Calculations on n-type carriers in minyulite (KAl2(PO4)2F·4H2O) with r2SCAN + spin-orbit coupling yield a peak τ-scaled power factor σS²/τ at 300 K of 3.1 ×10¹⁰ W/(m K² s), a peak τ-scaled power factor σS²/τ at 600 K of 8.5 ×10¹⁰ W/(m K² s) and a peak τ-scaled power factor σS²/τ at 900 K of 16 ×10¹⁰ W/(m K² s).
Calculations on a silicon–vacancy defect pair (Si_Al–Va_O) in alpha-aluminium oxide with r²SCAN (remark: Si_Al–v_O(-3) can rearrange into a lower defect; Si_Al–v_O can rearrange into a lower defect) yield a (3−/2−) triple acceptor level above the valence band of 6.78 eV.
Calculations on ordered NaAlSe0.5S1.5 in C2 with r²SCAN yield an energy above the convex hull of 3 meV per atom, a cohesive energy per atom of 3.96 eV per atom and a calculated density of 2.44 g/cc.
With r2SCANh, we obtain for Ruddlesden-Popper Sr2TiO4 in I4/mmm a clamped-ion dielectric permittivity ε(∞) of 4.30. In the lab, Sr2TiO4 (I4/mmm) shows an electronic permittivity of 4.5 (powder, infrared reflectivity fit).
Calculations on ScTiB4 in P6/mmm with r²SCAN yield a Sc 3d partial density of states at the Fermi level per eV per Sc atom of 0.51, a Ti 3d partial density of states at the Fermi level per eV per Ti atom of 0.57 and a B 2p partial density of states at the Fermi level per eV per B atom of 0.076.
With r2SCAN+rVV10, we obtain for the Y2BiO2(101)/GdTaO4(001) interface a minimum interfacial distance of 1.99 Å and an interface dipole (ID) of -0.94 eV.
Calculations on YbPt5 in Cm with PET-OMat-S (machine-learned potential) yield a V/N of 17.4 Å³/atom.
Calculations on Ta5Cu in C2/m with r²SCAN yield a reflectance at 450 nm of 55 %, a reflectance at 550 nm of 61 %, a reflectance at 633 nm of 64 % and a reflectance at 650 nm of 64 %.
With PBEsol, we obtain for a neutral vacant yttrium site (Va_Y) (next to 2 As, 1 Sb and 3 Se) in Y4SbAsSe2 in P2/m (32-atom supercell) a density of states N(E) averaged over approximately EF ± 0.4 eV of 0.286 states/eV per atom.
Calculations on CrFeZn2 in P4mm with r²SCAN yield a bulk resistivity times mean free path along the axis where the product is largest of 26.4 ×10⁻¹⁶ Ω m² and a charge-current spin polarization Pj of 27 %.
Calculations on Ni3Pb2Se2 shandite with HSE06 yield a calculated Eg of 0.00 eV.
Calculations on Ag3Mg2RuO6 in C2/m with r²SCAN yield an antiferromagnetic ordering temperature of 21 K, a molecular-field ordering temperature of 37 K, a Curie–Weiss θ of -59 K, a bandwidth of spin-wave excitations of 7.8 meV, a maximum magnon velocity of 6.4 km/s and a min. magnon speed of 1.2 km/s.
With r2SCAN+rVV10, we obtain for a-Si10C55H35 (2.283 g/cm3) (remark: a learned potential made the glass; the glass is under strong stress; this method failed its lab check; its conductivities tend to be low) a κAF at 300 K of 1.06 W/(m·K) and a thermal diffusivity at 300 K of 0.529 mm²/s.
Calculations on the RbTbSe2(10-11)/ZnO(10-10) interface with r2SCAN+rVV10 yield a work per unit area to separate the interface into two free surfaces of 0.626 J m⁻², a minimum interfacial distance of 2.35 Å and an interface dipole (ID) of -1.60 eV.
With r²SCAN, we obtain for Sc2MgIn9 in P4/mmm an average Bader volume of Sc of 13.5 Å³, an average Bader volume of Mg of 7.6 Å³ and an average Bader volume of In of 27.0 Å³.
Calculations on LaAuZnIn in F-43m with r²SCAN yield an ε2^inter(3 eV) of 9.3 and an ε2^inter(5 eV) of 6.6.
Calculations on magnetoplumbite-type CA6 with r²SCAN (remark: has imaginary modes) yield a clamped-ion dielectric permittivity ε(∞) of 3.08, a refractive index (RI) of 1.76, an optical anisotropy Δn of 0.004, a reflectivity below the band gap of 0.075, an electronic polarizability of 28.6 Å³ per formula unit and a highest longitudinal-optic (LO) polar mode frequency of 926 1/cm. Experimentally, it has a refractive index of 1.7 (single crystal, approximate, 1-2% Nd).
With PBEsol, we obtain for a neutral vacant tungsten site (Va_W) (site 1 of 3) in TaNb2W3C3 in P3m1 (36-atom supercell) a density of states N(E) averaged over approximately EF ± 0.4 eV of 0.399 states/eV per atom.
With LDA, we obtain for PbCdSn2Se4 in C2/m (remark: doubtful: it includes the strain energy of another functional's geometry) an E_form of -0.43 eV per atom.
Calculations on La3Ga5O12 in P1 with r²SCAN yield a calculated density of 6.54 g/cc and a cohesive energy per atom of 5.65 eV per atom.
Calculations on C8H8Cu2N8 in P2_1/c with r2SCAN+rVV10 yield a V/N of 10.8 Å³/atom. When it is measured, the volume is 11.31 Å³/atom (203 K, diffraction).
With SevenNet-0 (machine-learned potential), we obtain for LaNi4Ga2Al in R-3m a V/N of 15.3 Å³/atom.
With PET-OMat-S+D3(BJ) (machine-learned potential), we obtain for ordered Mg2SI1.5Br0.5 in Cm a min. optical phonon freq. at Γ (imag. as negative) of 51.26 1/cm.
Calculations on CaPt2SiGe in I4mm with HISS yield a calculated Eg of 0.00 eV.